| formula | system | method | lattice constant a [Å] | density [g/cm³] | mean distance to the nearest neighbour [Å] | shortest distance from Sb to its first shell of neighbours [Å] | longest distance from Sb to its first shell of neighbours [Å] | change in volume [%] | measured |
|---|---|---|---|---|---|---|---|---|---|
| half-Heusler TiCoSb | at 8 gigapascals | GGA-PBEsol | 5.729 | 8.074 | 2.481 | 2.481 | 2.481 | -4.494 | TiCoSb (C1b half-Heusler, F-43m) at ambient pressure: a = 5.883 Å (X-ray powder diffraction) |